First-principles data

| Compound | Symmetry | Case | Method | Remark | Result | experimental value |
|---|---|---|---|---|---|---|
| Rh2ZrHf | Amm2 | - | r2SCAN meta-GGA | - | ΔH_f -0.88 eV/atom | - |
| Ca3InO | P63/mmc | (11-20) surface, 13.7 Å film | HISS | - | D(E) averaged from about 0.2 eV below to about 0.2 eV above E_F 0.491 states/eV per atom | - |
| RhMgGe | Pnma | - | r2SCAN meta-GGA | - | L* value 77; a* 4; color parameter b* 5; CIELAB chroma 6 | - |
| NpAlLaO6 | P-31c | - | r2SCAN shifted to the HSE06 gap | - | n(E ⊥ c) at 589 nm 2.11; refractive index n in the crystallographic c direction at λ = 589 nm 2.00 | - |
| HfH2Se | R3m | - | r2SCAN meta-GGA | - | energy spacing of the two uppermost valence bands 1.49 eV | - |
| Co2Ir | Cm | - | r2SCAN meta-GGA | - | intraband plasma frequency 4.86 eV; rms electron group velocity at E_F 3.76 ×10⁵ m/s; ρ·λ 9.06 ×10⁻¹⁶ Ω m²; smallest principal plasma frequency 4.21 eV; largest principal value of ω_p 5.58 eV; figure of merit ρλ along the optimal transport axis 7.70 ×10⁻¹⁶ Ω m² | - |
| LiBF4 | P3_121 | n-type conduction | r2SCAN with spin–orbit coupling | - | Seebeck coefficient S at T = 900 K and doping concentration 1e+18 cm⁻³ -592 μV/K; Seebeck coefficient S at T = 900 K and doping concentration 1e+19 cm⁻³ -395 μV/K; Seebeck coefficient S at T = 900 K and doping concentration 1e+20 cm⁻³ -205 μV/K; Seebeck coefficient S at T = 900 K and doping concentration 1e+21 cm⁻³ -62 μV/K | - |
| Rb3TlTh2Se6 | C2/m | - | r2SCAN+rVV10 | - | electric field gradient (EFG) V_zz at thallium nuclei 11.7 ×10²¹ V/m²; EFG asymmetry (Tl) 0.35; electric field gradient (EFG) V_zz at thorium nuclei 14.4 ×10²¹ V/m²; EFG asymmetry (Th) 0.55; size of the Th NMR quadrupolar coupling C_Q 1084 MHz; highest nuclear quadrupole resonance frequency of thorium 309 MHz | - |
| Ti2PdPtAl2 | P-6m2 | - | r2SCAN meta-GGA | - | net magnetic moment μ 0.00 μB per atom | - |
| MgMn(CO3)2 | R-3 | - | r2SCAN+U | - | net magnetic moment μ 0.00 μB per atom | - |
| C6H5AgN2O2S | P2_12_12_1 | - | r2SCAN+rVV10 | - | V/N 10.4 A^3/atom | volume = 11.01 Å³/atom (298 K, diffraction) |
| OsSc3C3 | Cmcm | - | r2SCAN meta-GGA | - | ΔH_f -0.57 eV/atom | - |
| monoclinic BiBaO3 | C2/m | - | r2SCAN meta-GGA | - | ΔH_f -2.00 eV/atom | - |
| SrTe2 | I4/mcm | (100)-oriented surface, thickness t = 13.8 Å | HSE06 hybrid DFT | - | surface ionization potential 5.02 eV | - |
| Ga5P2As3 | I-4m2 | - | PBEsol+D3(BJ) | - | calculated minimum direct band gap 1.145 eV | GaAs0.6P0.4 (alloy, F-43m): band gap = 1.91 eV (300 K) |
| Ta2O5 | I4/mmm | (110)-oriented surface, on: cation | r2SCAN meta-GGA | - | H2O adsorption energy (ΔE_ads) at a cationic metal or metalloid center -0.74 eV; NH3 adsorption energy (ΔE_ads) at a cationic metal or metalloid center -0.98 eV; E_ads(H2O) − E_ads(NH3) on a metal or metalloid ion 0.24 eV | - |
| Pt5Pd2Si3 | Cmc2_1 | - | r2SCAN meta-GGA | - | number of 4d electrons per palladium atom in filled states 9.3; DOS-weighted average of E − E_F over occupied Pd 4d states -2.99 eV; number of 5d electrons per platinum atom in filled states 9.0; DOS-weighted average of E − E_F over occupied Pt 5d states -3.99 eV; number of 3p electrons per silicon atom in filled states 2.8; DOS-weighted average of E − E_F over occupied Si 3p states -5.21 eV | - |
| V2MnAg2O7 | P-42_1m | - | r2SCAN+U | - | ΔH_f -1.75 eV/atom | - |
| Zn5TeSe4 | I-4m2 | antisite tellurium on the selenium sublattice (TeSe), defect at 4f (0, 0.5, 0.65), synthesis conditions under which it forms most readily | r2SCAN with HSE06 band edges | - | defect formation energy of the 0 charge state for E_F at the valence band edge 0.10 eV | - |
| H8Mn3P2O12 | P2_1/c | - | CHGNet 0.3.0 (machine-learned potential) | not the ground state | Voigt–Reuss–Hill shear modulus 18.48 GPa; Hill-averaged Young's modulus 49.07 GPa; ν (Hill average) 0.328; polycrystalline P-wave velocity 4.948 km s⁻¹; aggregate shear-wave velocity V_S 2.506 km s⁻¹; elastic Debye temperature θ_D 393.1 K | - |
| Ca3HfSn2N6 | P-3m1 | - | r2SCAN+rVV10 | - | G 119 GPa; elastic modulus (E) 288 GPa | - |
| Al3Hf2Sc3 | Immm | - | r2SCAN meta-GGA | - | real relative permittivity (n² − k²) at 633 nm 2.9; imaginary part of the dielectric constant at a wavelength of 633 nm 26 | - |
| CrIrO4 | I41md | - | HSE06 hybrid DFT | - | calculated E_g^dir 0.89 eV | - |
| ZnMgLa2 | P4/mmm | - | r2SCAN meta-GGA | - | electric field gradient (EFG) V_zz at lanthanum nuclei 1.15 ×10²¹ V/m²; EFG asymmetry (La) 0.00; size of the La NMR quadrupolar coupling C_Q 5.75 MHz; highest nuclear quadrupole resonance frequency of lanthanum 1.23 MHz; electric field gradient (EFG) V_zz at magnesium nuclei 0.23 ×10²¹ V/m²; EFG asymmetry (Mg) 0.00 | - |